rhombohedral ordered Ba₀.₅Ca₀.₅F (R3̄m, No. 166), +1.6% axial strain in the [112̄0] direction by HSE06 → volume per atom 26.8 Å^3/atom
tetragonal francium cobalt fluoride Fr₃Co₂F₇ (I4/mmm, No. 139) by r²SCAN+U → volume per atom 18.2 Å^3/atom
monoclinic magnesium mercury zinc sulfide Mg₂Hg₂ZnS₅ (Cm, No. 8) by PBE0+SOC → volume per atom 23.2 Å^3/atom
tetragonal Ag₂AuTlTiSe₄ (P4̄2m, No. 111) by r²SCAN → volume per atom 28.5 Å^3/atom
rhombohedral BaSrAsI (R3m, No. 160), under biaxial strain of -0.8% in the (112̄0) plane by MACE-MPA-0 (machine-learned potential) → volume per atom 39.0 Å^3/atom
trigonal magnesium gold indium selenide MgAuInSe₂ (P3m1, No. 156) by r²SCAN+rVV10 → volume per atom 26.6 Å^3/atom
cubic MoZn₇ intermetallic (Fm3̄m, No. 225) by PBEsol → volume per atom 14.1 Å^3/atom
trigonal CdZn₃Se₃Te (P3m1, No. 156) by PBEsol+U → volume per atom 25.2 Å^3/atom
hexagonal ErAgPb intermetallic (P6̄2m, No. 189) by PBEsol → volume per atom 24.1 Å^3/atom
tetragonal scandium nickel ruthenium phosphide ScNiRuP₂ (I4̄m2, No. 119) by r²SCAN → volume per atom 13.7 Å^3/atom
4H-SiC, under biaxial strain of -2.4% in the (0001) plane by PBEsol+D3(BJ) → volume per atom 9.8 Å^3/atom; vs experimental value: unstrained SiC (R3m): volume 10.36 Å³/atom (diffraction)
tetragonal zinc sulfide ZnS (P4₂/mnm, No. 136) by r²SCAN+rVV10 → volume per atom 20.3 Å^3/atom; vs experimental value: ZnS (4-layer polytype, P63mc): volume 19.81 Å³/atom (diffraction)